DFT results

Crystal & Symmetry & System & Theory & Remark & Result & expt. \\
\hline
Cr2Ni9Zn & P4/mmm & - & r2SCAN meta-GGA & - & imaginary dielectric function ε_2 (interband only) at 0.5 eV 86; imaginary dielectric function ε_2 (interband only) at 0.75 eV 63; imaginary dielectric function ε_2 (interband only) at 1 eV 55; imaginary dielectric function ε_2 (interband only) at 1.25 eV 49; imaginary dielectric function ε_2 (interband only) at 1.5 eV 49; imaginary dielectric function ε_2 (interband only) at 2 eV 33 & - \\
(100) Cu2CdSnTe2S2 surface & C2 & - & r2SCAN meta-GGA & may be polar & surface energy per unit area 0.72 J/m2 & - \\
Ca2BiF & P21/c & interstitial F & r2SCAN+rVV10 with HSE06 band edges & further charges may be stable & (−1/+1) CTL above the VBM 0.38 eV; (−1/+1) CTL below the CBM 1.18 eV & - \\
VMo5B4 & P4/m & - & r2SCAN meta-GGA & - & heat of formation -0.51 eV atom⁻¹ & - \\
monoclinic MoO2 (010)/TiSb2 (110) interface & - & - & r2SCAN+rVV10 & - & separation work 2.36 J/m2; d_min (film–substrate) 2.08 Å; contact potential V_c 1.43 eV & - \\
MgBeSi2P4 & I-4 & - & r2SCAN meta-GGA & - & largest longitudinal piezoelectric stress constant 0.06 C/m2; maximum longitudinal piezoelectric coefficient d_33* 0.4 pC/N; maximum shear piezoelectric charge constant 0.9 pC/N; magnitude of the hydrostatic piezoelectric coefficient d_h 0.0 pC/N; largest longitudinal piezoelectric voltage constant 4.9 mV m/N; largest electromechanical coupling k_t² 0.0 % & - \\
Ca2Au3Ga4Sb & P-4m2 & - & r2SCAN meta-GGA & - & imaginary dielectric function ε_2 (interband only) at 0.5 eV 74; imaginary dielectric function ε_2 (interband only) at 0.75 eV 67; imaginary dielectric function ε_2 (interband only) at 1 eV 37; imaginary dielectric function ε_2 (interband only) at 1.25 eV 25; imaginary dielectric function ε_2 (interband only) at 1.5 eV 19; imaginary dielectric function ε_2 (interband only) at 2 eV 18 & - \\
RbMnTiCl6 & C2/c & - & r2SCAN+U+rVV10 & - & Θ_CW 1.9 K & - \\
NiCuAl & Cmcm & - & r2SCAN meta-GGA & - & shear modulus of elasticity 64 GPa; elastic modulus 170 GPa & - \\
Na4BiSc3S8 & R-3m & - & r2SCAN meta-GGA & - & band gap E_g neglecting spin-orbit coupling (r2SCAN) 2.01 eV & - \\
ScAuSn (110)/Sb2S3 (100) & - & - & r2SCAN+rVV10 with HSE06 band edges & - & valence band offset E_v(ScAuSn) − E_v(Sb2S3) 0.99 eV; conduction band offset E_c(ScAuSn) − E_c(Sb2S3) -0.64 eV & - \\
Nb2FeCo9 & P4/mmm & - & r2SCAN meta-GGA & - & ρλ along the worst axis 31.4 ×10⁻¹⁶ Ω m²; transport spin polarisation -27 % & - \\
Zr6Ru5Pd & Immm & - & r2SCAN meta-GGA & - & lightness (L*) 74; CIELAB a* (+ red, − green) 4; b* 0.00; C* value in CIELAB color space 4 & - \\
Ba3Sr3As2PBr3 & Cm & (010) in-plane biaxial strain of +1.2% & DFT (PBEsol) & - & softest optical mode frequency at q = 0 (negative if unstable) 56.30 1/cm & - \\
SrNiSn3 & Cmmm & - & r2SCAN meta-GGA & - & average volume per atom 25.1 Å³/atom & SrNiSn3 (I4mm): volume = 24.44 Å³/atom (diffraction) \\
MgCoSn4 & P4/mmm & - & r2SCAN meta-GGA & - & Co 3d partial density of states at the Fermi level per eV per Co atom 0.93; Sn 5s partial density of states at the Fermi level per eV per Sn atom 0.096; Sn 5p partial density of states at the Fermi level per eV per Sn atom 0.37 & - \\
Zn8TeSe7 & F-43m & - & r2SCAN + SOC & - & intrinsic σ/τ at 900 K 0.00063 ×10¹⁸ per Ω m s & - \\
CsAsSe2 & Pbca & interstitial H & DD-RSH-CAM & - & (−1/+1) CTL above the VBM 1.33 eV; (−1/+1) CTL below the CBM 1.18 eV & - \\
Y2Cu3GaGe4 & P-4m2 & - & r2SCAN meta-GGA & - & calculated band gap 0.00 eV & - \\
ZnIn3AsTe4 & P1 & - & r2SCAN meta-GGA & - & band gap E_g neglecting spin-orbit coupling (r2SCAN) 1.15 eV & - \\
BaTe2 & I4/mcm & N dopant on a Te site, under the most favorable growth conditions for the defect & r2SCAN+rVV10 with HSE06 band edges & - & formation energy ΔE_f with the Fermi level at the center of the bandgap 4.10 eV & - \\
Rb3MoBr6 & P21/c & - & r2SCAN+U+rVV10 & - & occupation n_4p per Rb atom 6.0; mean energy of the filled rubidium 4p states measured from the valence band edge -9.35 eV; occupation n_4d per Mo atom 4.6; mean energy of the filled molybdenum 4d states measured from the valence band edge -2.25 eV; occupation n_4p per Br atom 5.6; mean energy of the filled bromine 4p states measured from the valence band edge -1.36 eV & - \\
Sr6MgPd & Amm2 & - & r2SCAN meta-GGA & - & shear modulus of elasticity 6.3 GPa; elastic modulus 16.3 GPa; transverse contraction ratio 0.31; crystal density 3.01 g/cc; bulk modulus B 13.9 GPa; universal elastic anisotropy (A_U) 3.0 & - \\
Ca2In5Bi & Pbam & - & r2SCAN meta-GGA & - & imaginary dielectric function ε_2 (interband only) at 0.5 eV 144; imaginary dielectric function ε_2 (interband only) at 0.75 eV 74; imaginary dielectric function ε_2 (interband only) at 1 eV 50; imaginary dielectric function ε_2 (interband only) at 1.25 eV 34; imaginary dielectric function ε_2 (interband only) at 1.5 eV 26; imaginary dielectric function ε_2 (interband only) at 2 eV 15 & - \\